Q: What does r²SCAN give for tetragonal ordered W0.625Mo0.375 [P-4m2]?
A: The cell volume per atom is 16.0 Å^3/atom.

Task: estimate the GGA-PBEsol result for HP-clinoenstatite MgO3Si (+1% equibiaxial strain in (100)).
Answer: cell volume per atom 10.3 Å^3/atom
In the lab, unstrained MgO3Si (Pbca) shows a volume of 10.41 Å³/atom (diffraction).

Q: What does r²SCAN give for rhombohedral Cr2MnSe6Si [R3] (+2% equibiaxial strain in (0001))?
A: The cell volume per atom is 21.0 Å^3/atom.

Q: What does PET-MAD-S 1.6 (machine-learned potential) give for simple hexagonal Ge?
A: The cell volume per atom is 18.6 Å^3/atom.
As measured, Ge (Fd-3m) has a volume of 22.64 Å³/atom (298 K, diffraction).

Q: What does rVV10 give for rhombohedral Br6Cu2Ru [R-3]?
A: The cell volume per atom is 24.3 Å^3/atom.

Q: What does r²SCAN+rVV10 give for monoclinic CeI6Pb [C2/c]?
A: The cell volume per atom is 44.5 Å^3/atom.

Q: What does PET-OMat-S (machine-learned potential) give for tetragonal Mg2NaP2Rb [P4mm]?
A: The cell volume per atom is 25.6 Å^3/atom.

Q: What does r²SCAN+rVV10+SOC give for tetragonal GaPPd5 [P4/mmm]?
A: The cell volume per atom is 14.6 Å^3/atom.

Task: estimate the DFT-LDA result for orthorhombic C13H6F3I2N [P2_12_12_1] (pressurized to 6 GPa).
Answer: cell volume per atom 10.3 Å^3/atom
In experiments on C13H6F3I2N (P212121) at ambient pressure, the volume is 13.91 Å³/atom (120 K, diffraction).

Task: estimate the WC result for monoclinic Cd5MgS4SeTe [Cm].
Answer: cell volume per atom 26.2 Å^3/atom

Q: What does r²SCAN give for tetragonal K4O10P2U [P4_2/nmc]?
A: The cell volume per atom is 16.6 Å^3/atom.
When it is measured, the volume is 17.03 Å³/atom (diffraction).

Q: What does HISS give for monoclinic Hf3N7Nb4 [C2/m]?
A: The cell volume per atom is 11.1 Å^3/atom.

Task: estimate the AM05 result for monoclinic InN5Sc2Y2 [C2].
Answer: cell volume per atom 12.8 Å^3/atom

Q: What does rVV10 give for C7H5Br2NO2 [P-1] (-2% uniaxial strain along [001])?
A: The cell volume per atom is 11.9 Å^3/atom.
Experimentally, unstrained C7H5Br2NO2 (P-1) has a volume of 12.35 Å³/atom (293 K, diffraction).

Q: What does r²SCAN give for cubic HfLiS2 [Fd-3m]?
A: The cell volume per atom is 17.1 Å^3/atom.

Q: What does r²SCAN+rVV10 give for orthorhombic AgCsF4 [Cmc2_1]?
A: The cell volume per atom is 20.4 Å^3/atom.

Q: What does r²SCAN+rVV10 give for orthorhombic N4ZnZr6 [Cmcm]?
A: The cell volume per atom is 14.2 Å^3/atom.

Task: estimate the r²SCAN result for PoO2 [Pa-3].
Answer: cell volume per atom 14.2 Å^3/atom
Experiment gives PoO2 (Fm-3m) a volume of 15.33 Å³/atom (diffraction).

Q: What does PET-MAD-S 1.6 (machine-learned potential) give for tetragonal LiNaRaSe4Sn [I-4]?
A: The cell volume per atom is 29.9 Å^3/atom.

Q: What does r²SCAN+rVV10 give for Rb2Hf3Te7 [P63/m]?
A: The cell volume per atom is 37.5 Å^3/atom.

Q: What does r²SCAN give for tetragonal Ca5GaPd2 [I4/mcm]?
A: The cell volume per atom is 27.1 Å^3/atom.

Task: estimate the HSEsol result for rhombohedral Bi2Sr3 [R-3].
Answer: cell volume per atom 39.0 Å^3/atom

Task: estimate the HSE result for Zn2GeO4 [Imma].
Answer: cell volume per atom 10.5 Å^3/atom
As measured, Zn2GeO4 (R-3) has a volume of 13.41 Å³/atom (diffraction).

Task: estimate the r²SCAN+rVV10 result for triclinic C16H20CuMo6N6O22 [P-1].
Answer: cell volume per atom 10.3 Å^3/atom

Task: estimate the r²SCAN result for tetragonal In2Pt2Y [P4/nmm].
Answer: cell volume per atom 21.4 Å^3/atom

Task: estimate the DFT-LDA result for tetragonal AlGaK2Te4 [I-42m].
Answer: cell volume per atom 29.8 Å^3/atom

Task: estimate the PET-OMAD-S (machine-learned potential) result for ScZn2 [P63/mmc].
Answer: cell volume per atom 16.2 Å^3/atom

Task: estimate the r²SCAN result for rhombohedral BaC3Si [R-3m].
Answer: cell volume per atom 16.3 Å^3/atom

Q: What does r²SCAN give for rhombohedral C4Mg3O12Sn [R32]?
A: The cell volume per atom is 10.4 Å^3/atom.

Q: What does r²SCAN+U give for monoclinic Bi2MgMnO6 [P2_1/c]?
A: The cell volume per atom is 11.7 Å^3/atom.

Q: What does r²SCAN+rVV10 give for MAX-phase InNZr2 (-1.6% equibiaxial strain in (0001))?
A: The cell volume per atom is 17.0 Å^3/atom.

Q: What does r²SCAN give for orthorhombic C3Fe [Immm]?
A: The cell volume per atom is 9.3 Å^3/atom.